Computed values

Formula	Space group	Case	Theory	Remark	Result	measured
CaPd2P2	#139	-	r2SCAN meta-GGA	-	Pd 4d PDOS per atom integrated over occupied states 9.3; EF-referenced center of mass of the occupied Pd 4d partial DOS -3.66 eV; P 3p PDOS per atom integrated over occupied states 3.9; EF-referenced center of mass of the occupied P 3p partial DOS -4.63 eV	-
Mg3ZnO4	#65	-	r2SCAN meta-GGA	-	mean atomic volume 9 Å³/atom	-
Bi6SnTe10	#166	-	r2SCAN+rVV10	-	rate of change of the band gap with pressure -112 meV/GPa; computed slope of Eg versus the natural logarithm of volume 3.26 eV; computed V(∂Eg^dir/∂V) 3.26 eV; bulk modulus (K) 29.2 GPa	-
Mn2Ta2O7	C2/m	at 300 K	r2SCAN+U	-	frequency at 50% cumulative lattice thermal conductivity 54 1/cm; frequency at 90% cumulative lattice thermal conductivity 328 1/cm	-
TaRu	#123	under biaxial strain of +0.5% in the (100) plane	r2SCAN meta-GGA	-	c 3.414 angstrom; mass density 14.76 g/cm^3; average nearest-neighbor distance 2.750 angstrom; shortest center-to-vertex distance in the Ru coordination polyhedron 2.750 angstrom; longest Ru bond length in the first coordination shell 3.414 angstrom; strain perpendicular to the (100) plane -0.464 %	unstrained TaRu (L1_0, P4/mmm): density 14.83 g/cm³; unstrained TaRu (P4/mmm): a = 3.053, c = 3.389 Å (diffraction)
Tl3Zn2MnF9	#164	-	r2SCAN + spin-orbit coupling	-	MAE per unit volume 0.0072 MJ/m³; magnetic anisotropy energy (MAE) 0.0097 meV per magnetic atom	-
Ni3Ge4 (0 1 0) surface	#12	terminated by Ni3Ge4 over Ni3Ge4	r2SCAN meta-GGA	-	E_surf 1.4 J m⁻²	-
Tl2Pb2OsO6	#12	-	r2SCAN meta-GGA	-	net spin moment 0.2 μB/atom	-
BaPtZn2	#63	-	r2SCAN meta-GGA	-	average QTAIM charge of Ba 1.21 e; average QTAIM charge of Pt -1.32 e; average QTAIM charge of Zn 0.06 e	-
film of Hf3Si2 on Si(001), with interfacial B	-	-	r2SCAN with HSE06 band edges	this method failed its lab check	n-SBH 0.27 eV; p-SBH 0.85 eV	-
HfZr3Ga2	#42	-	DFT (PBEsol)	-	formation energy from the elements -0.5 eV per atom	-
HfAu2Zn	#194	-	r2SCAN meta-GGA	-	average QTAIM charge of Hf 1.89 e; average QTAIM charge of Au -1.15 e; average QTAIM charge of Zn 0.40 e	-
BaAu2SiS4	#23	electrons as charge carriers	HSE06 + spin-orbit coupling	-	thermopower at 600 K for a doping level of 1e+18 cm⁻³ -446 uV/K; thermopower at 600 K for a doping level of 1e+19 cm⁻³ -253 uV/K; thermopower at 600 K for a doping level of 1e+20 cm⁻³ -96 uV/K	-
ZnPo	F-43m	temperature: 300	r2SCAN+rVV10	-	r2SCAN-BTE phonon thermal conductivity at room temperature, maximised over all directions 10.84 W/(m·K); κL (avg., isotopically pure, 300 K, r2SCAN-BTE) 11.00 W/(m·K); fractional four-phonon contribution to the inverse lifetime of heat-carrying phonons at room temperature from Boltzmann transport theory at the r2SCAN level 44.4 %; thermal-conductivity-weighted median phonon mean free path at room temperature from r2SCAN BTE calculations 238.9 nm; lattice thermal conductivity κa at room temperature from r2SCAN BTE calculations 10.84 W/(m·K); b-axis κl at room temperature obtained by solving the BTE with the r²SCAN functional 10.84 W/(m·K)	-
Mg4Si3GeN8	#1	-	optB88-vdW	doubtful: it includes the strain energy of another functional's geometry	formation energy from the elements -1.2 eV per atom	-
Hf3Zr3CoGa2	#189	-	r2SCAN meta-GGA	-	plasma frequency 3.71 eV; root-mean-square Fermi velocity 3.12 ×10⁵ m/s; electrical resistivity times electron MFP 12.6 ×10⁻¹⁶ Ω m²; minimum unscreened plasma frequency 2.31 eV; largest principal value of ωp 5.52 eV; resistivity × MFP along the best axis 6.59 ×10⁻¹⁶ Ω m²	-
Nb2SeS3	#166	-	r2SCAN+rVV10	-	mean atomic volume 21 Å³/atom	-
Au(111) on SnNb2O6(100)	-	-	r2SCAN+rVV10	this method failed a lab check: work of separation	work of separation 0.708 J m⁻²	-
ZrSnO4 (1 0 0) surface	#119	d_slab = 5.9 Å	HSE06 hybrid DFT	-	average nearest-neighbor distance 1.980 angstrom; film thickness t from the outermost nuclear positions 4.886 angstrom; shortest interatomic distance 1.912 angstrom	-
Cu2SnS2	Pm	-	HSE06 hybrid DFT	-	computed energy band gap 1.2 eV	-
CuSbSe2	#6	-	r2SCAN+rVV10	-	plasma frequency 0.41 eV; root-mean-square Fermi velocity 2.91 ×10⁵ m/s; minimum unscreened plasma frequency 0.27 eV; largest principal value of ωp 0.50 eV; resistivity × MFP along the best axis 663 ×10⁻¹⁶ Ω m²	-
Ca2BiAlO6	#14	-	r2SCAN meta-GGA	-	electron–LO-phonon coupling constant αe 2.06; conduction-band polaron binding energy 144 meV; polaron effective mass m*p (electron) 1.1 m_0; valence-band Fröhlich constant 4.48; h⁺ polaron binding energy 326 meV; hole polaron effective mass 11 m_0	-
Na3Co(CO3)(PO4)	#4	-	r2SCAN+U and HSE06	-	square of the largest thickness-shear coupling factor k 0.1 %; maximum effective transverse piezoelectric coefficient e31,f 0.08 C/m2; highest figure of merit for piezoelectric energy harvesting 0.12 GPa	-
a-In34.4O58.6Zn7	-	-	r2SCAN+rVV10	a learned potential made the glass; this method failed its lab check; its conductivities tend to be low	vibrational thermal conductivity at 100 K in the Allen–Feldman model 0.467 W/(m·K); vibrational thermal conductivity at 150 K in the Allen–Feldman model 0.609 W/(m·K); vibrational thermal conductivity at 200 K in the Allen–Feldman model 0.707 W/(m·K); vibrational thermal conductivity at 250 K in the Allen–Feldman model 0.772 W/(m·K); vibrational thermal conductivity at 400 K in the Allen–Feldman model 0.869 W/(m·K); vibrational thermal conductivity at 500 K in the Allen–Feldman model 0.897 W/(m·K)	-
MnRuPt6	#12	-	r2SCAN meta-GGA	-	orbital-resolved DOS at EF for Mn 3d (eV⁻¹ per Mn atom) 0.33; orbital-resolved DOS at EF for Ru 4d (eV⁻¹ per Ru atom) 1.20; orbital-resolved DOS at EF for Pt 5d (eV⁻¹ per Pt atom) 0.97	-
C44H22F4N4	#2	-	r2SCAN+rVV10 shifted to the HSE06 gap	-	computed optical absorption onset relative to Eg 0.02 eV; direct optical absorption coefficient α at λ = 589 nm 0.67 per μm; photovoltaic efficiency limit of a 0.5 μm film from direct optical transitions 22.2 %	-
WMnB	#62	-	r2SCAN meta-GGA	-	net spin moment 0.6 μB/atom	-
BiMnO3	#14	-	r2SCAN+U	-	absolute local spin moment on Mn including SOC 3.40 μ_B	-
GdBiO3	#8	155Gd Mössbauer resonance	r2SCAN meta-GGA	-	isomer shift δ at the Gd site referred to a source embedded in SmPd3 0.47 mm/s; Gd quadrupole interaction eQV_zz 7.65 mm/s; electric field gradient Vzz at Gd 17.4 ×10²¹ V/m²; Gd quadrupolar asymmetry parameter ηQ 0.53	-
WMo3	R-3m	-	r2SCAN meta-GGA	-	free-carrier plasma energy without interband screening 8.17 eV; lowest plasmon excitation energy 10.97 eV; solar absorptivity of the opaque material 35 %; luminous transmittance of a 10 nm thick film 14 %; hyperbolic bandwidth 0.00 eV; ⟨ε2^inter⟩ (800–2500 nm) 19	-
Sr2Cu2O5	Pbam	+1.2% uniaxial strain along [100]	PBEsol+DMFT	-	maximum long-time d-shell magnetic moment in the paramagnetic phase 0.045 μ_B; largest instantaneous d-electron local moment 0.861 μ_B; quasiparticle mass renormalization 1.158	-
Ba2RhIrSn4	Amm2	-	r2SCAN meta-GGA	-	volume-normalized absorption cross section of a small nanosphere in water (400–700 nm) 19 μm²/μm³; volume-normalized absorption cross section of a small nanosphere in water (700–1350 nm) 9.3 μm²/μm³	-